chalcopyrite AgAlTe₂, vanadium atom occupying an Al lattice site, 1 in 8 by HSE06 hybrid DFT => computed widest band gap in the vicinity of the Fermi level 1.648 eV, computed E_LUMO − E_HOMO 1.648 eV, total spin magnetic moment of the cell 2 Bohr magnetons, largest atomic spin magnetic moment 2.123 Bohr magnetons [experiment: undoped AgAlTe2 (I-42d): band gap = 2.27 eV (300 K, room-temperature measurement quoted from Tell et al.)]
CaSnO3 [R-3], Lu substituting for Ca, 1 in 8 by HSE06 hybrid DFT => computed widest band gap in the vicinity of the Fermi level 4.374 eV, computed E_LUMO − E_HOMO 0.000 eV [experiment: undoped CaSnO3 (R-3): band gap = 4.4 eV (powder, optical absorption)]
ordered Ga₀.₇₅Al₀.₂₅P₀.₂₅As₀.₇₅ [Pc], neutral interstitial Ga, 32-atom cell by r2SCAN meta-GGA => computed widest band gap in the vicinity of the Fermi level 0.291 eV, computed E_LUMO − E_HOMO 0.000 eV
La₂PbI₂ [P3̄m1], neutral vacancy on the Pb sublattice, 35-atom cell by HSE06+D3(BJ) => computed widest band gap in the vicinity of the Fermi level 0.391 eV, computed E_LUMO − E_HOMO 0.000 eV
K₂Ag₂TiSe₄ [C222] by PBEsol0 => computed widest band gap in the vicinity of the Fermi level 2.832 eV, computed E_LUMO − E_HOMO 2.832 eV
chalcopyrite AgGaSe₂ [I4̄2d], Zr atom occupying an Ag lattice site, 1 in 8 by HSE06 hybrid DFT (remark: doubtful: the moment doesn't fit the electron count, so bands are partly filled on this k-mesh) => computed widest band gap in the vicinity of the Fermi level 0.994 eV, computed E_LUMO − E_HOMO 0.000 eV, total spin magnetic moment of the cell 2.5 Bohr magnetons, largest atomic spin magnetic moment 1.096 Bohr magnetons [experiment: undoped AgGaSe2 (chalcopyrite, I-42d): band gap = 1.85 eV]
Ba₂Ag₂SeTeF₂ [P4mm] by HSE06 hybrid DFT => computed widest band gap in the vicinity of the Fermi level 2.243 eV, computed E_LUMO − E_HOMO 2.243 eV
Cu₂ZnSnS₄ [I4̄], C atom occupying a S lattice site, 1 in 16 by HSE06 hybrid DFT => computed widest band gap in the vicinity of the Fermi level 0.769 eV, computed E_LUMO − E_HOMO 0.447 eV, total spin magnetic moment of the cell 0.000 Bohr magnetons, largest atomic spin magnetic moment 0.004 Bohr magnetons
InAl₂As₃ [P3m1], Ge atom occupying an As lattice site (site 2 of 6), 1 in 24 by r2SCAN+rVV10 (remark: doubtful: the moment doesn't fit the electron count, so bands are partly filled on this k-mesh) => computed widest band gap in the vicinity of the Fermi level 1.188 eV, computed E_LUMO − E_HOMO 0.000 eV
LiScC2O6 [R-3] by HSE06 hybrid DFT => computed widest band gap in the vicinity of the Fermi level 6.013 eV, computed E_LUMO − E_HOMO 6.013 eV
Ge4Si27As [Cm] by HSE06 hybrid DFT => computed widest band gap in the vicinity of the Fermi level 0.713 eV, computed E_LUMO − E_HOMO 0.000 eV
AsS [P2₁2₁2₁], P atom occupying a S lattice site (site 1 of 2), 1 in 16 by HSE06+D3(BJ) => computed widest band gap in the vicinity of the Fermi level 1.349 eV, computed E_LUMO − E_HOMO 1.349 eV, total spin magnetic moment of the cell 1 Bohr magnetons, largest atomic spin magnetic moment 0.345 Bohr magnetons [experiment: undoped AsS (α-realgar, P21/c): band gap = 2.4 eV]
VGaO3 [P63/mmc], In substituting for Ga, 1 in 8 by r2SCAN0 (remark: doubtful) => computed widest band gap in the vicinity of the Fermi level 3.318 eV, computed E_LUMO − E_HOMO 3.318 eV
tetragonal scheelite BiVO₄ by Hartree-Fock => computed widest band gap in the vicinity of the Fermi level 10.72 eV, computed E_LUMO − E_HOMO 10.72 eV
Be₂Zn₅S₄Se₃ [R3m] by HSE06 hybrid DFT => computed widest band gap in the vicinity of the Fermi level 3.103 eV, computed E_LUMO − E_HOMO 3.103 eV
Na₅CuO₂S [P4/mmm], Ag atom occupying a Cu lattice site, 1 in 4 by HSE06 hybrid DFT => computed widest band gap in the vicinity of the Fermi level 3.130 eV, computed E_LUMO − E_HOMO 3.130 eV